When PaPt3 (Pm-3m) is calculated with r²SCAN, the cell volume per atom is 18.1 Å^3/atom.
Experiment gives WP (Pnma) a volume of 14.39 Å³/atom (diffraction). When WP (P-6m2, hexagonal) is calculated with revTPSS, the cell volume per atom is 14.3 Å^3/atom.
We ran r2SCAN+rVV10 on TlAg<sub>2</sub>SrTe<sub>4</sub> (I4mm, tetragonal) and found that its density ρ is 7.23 g/cc, its cohesion energy is 3.20 eV per atom and its electronic DOS g(E<sub>F</sub>) is 0.177 per eV per atom.
In the lab, Pd (Fm-3m) shows a shear modulus of 44.1 GPa (polycrystal, 293 K), a Young's modulus of 112 GPa, a C11 of 234.1 GPa and a C12 of 176.04 GPa (fcc, single crystal, 300 K, adiabatic). When Pd (Fm-3m) is calculated with GGA-PBEsol, the D(E) averaged from about 0.2 eV below to about 0.2 eV above E<sub>F</sub> is 2.130 states/eV per atom, the Fermi-surface average of v<sub>F</sub> is 2.939 10⁵ m/s, the G<sub>H</sub> is 54.06 GPa, the isotropic Young's modulus in the Voigt–Reuss–Hill (VRH) scheme is 149.2 GPa, the elastic tensor component C<sub>11</sub> is 248.3 GPa and the elastic tensor component C<sub>12</sub> is 185.3 GPa.